[PBEsol] α-quartz silica: atomic volume = 12.9 Å3/atom [expt.: volume 12.55 Å³/atom (diffraction)]
[LDA] AlPO4 (aluminum phosphate) [I-4, No. 82], under 8 GPa pressure (remark: doubtful: it relaxed to a cell whose proportions differ from the given one's by over 8%): atomic volume = 10.4 Å3/atom [expt.: AlPO4 (P3221) at ambient pressure: volume 12.88 Å³/atom (298 K, diffraction)]
[HSE06] Na2PdC4N4 [I-4, No. 82]: atomic volume = 19.3 Å3/atom
[LDA] Mg2BaSb2 [C2/m, No. 12]: atomic volume = 30.6 Å3/atom [expt.: Mg2BaSb2 (P-3m1): volume 31.92 Å³/atom (diffraction)]
[HSE06] InAuI4 [I-4, No. 82]: atomic volume = 45.0 Å3/atom
[r2SCAN] δ-aluminum hydroxide: atomic volume = 6.7 Å3/atom [expt.: Al(OH)3 (P21/c): volume 7.54 Å³/atom (diffraction)]
[r2SCAN] Ag2S [Cmcm]: atomic volume = 20.4 Å3/atom [expt.: Ag2S (P21/c): volume 18.95 Å³/atom (diffraction)]
[r2SCAN] Sc2YCeO6 [Pmn21, No. 31]: atomic volume = 12.7 Å3/atom
[r2SCAN] Re2TbSiC [Cmcm, No. 63]: atomic volume = 15.5 Å3/atom
[PBE] zinc-blende gallium arsenide: atomic volume = 24.0 Å3/atom [expt.: volume 22.59 Å³/atom (diffraction)]
[r2SCAN] Bi5K3O12 [I4mm, No. 107]: atomic volume = 15.4 Å3/atom
[MACE-MPA-0 (machine-learned potential)] ZrHfGeSi [P4/mmm, No. 123]: atomic volume = 19.7 Å3/atom
[r2SCAN+rVV10] TaCa2O4 [Pbca, No. 61]: atomic volume = 13.2 Å3/atom
[r2SCAN+rVV10] MnGeTe3 [Cc]: atomic volume = 31.8 Å3/atom
[PBEsol] WSc2O6 [P212121, No. 19]: atomic volume = 11.2 Å3/atom
[PET-OMat-S (machine-learned potential)] rock-salt cadmium telluride: atomic volume = 28.9 Å3/atom [expt.: CdTe (F-43m): volume 34.01 Å³/atom (diffraction)]
[PBE] SbOF (antimony(III) oxyfluoride) [Ibam, No. 72]: atomic volume = 14.7 Å3/atom [expt.: SbOF (Pnma): volume 16.62 Å³/atom (diffraction)]
[r2SCAN] CdLaCsTe3 [Cmcm, No. 63]: atomic volume = 41.0 Å3/atom [expt.: volume 39.28 Å³/atom (293 K, diffraction)]
[PBEsol] Ti2NiRh [P4/mmm, No. 123]: atomic volume = 13.7 Å3/atom
[r2SCAN] Ge5C3 [P-43m, No. 215]: atomic volume = 14.5 Å3/atom
[PBE] Ba5I2O12 [R-3m, No. 166], treated as non-magnetic: atomic volume = 16.9 Å3/atom
[PBEsol] InAlP2 [P3m1], -0.8% biaxial strain in the (0001) plane: atomic volume = 22.5 Å3/atom
[r2SCAN+rVV10] K2Rb2I [P-3m1, No. 164]: atomic volume = 69.1 Å3/atom
[PBE+D3(BJ)] CdTe5 [Pmna], +1% uniaxial strain along [010]: atomic volume = 30.9 Å3/atom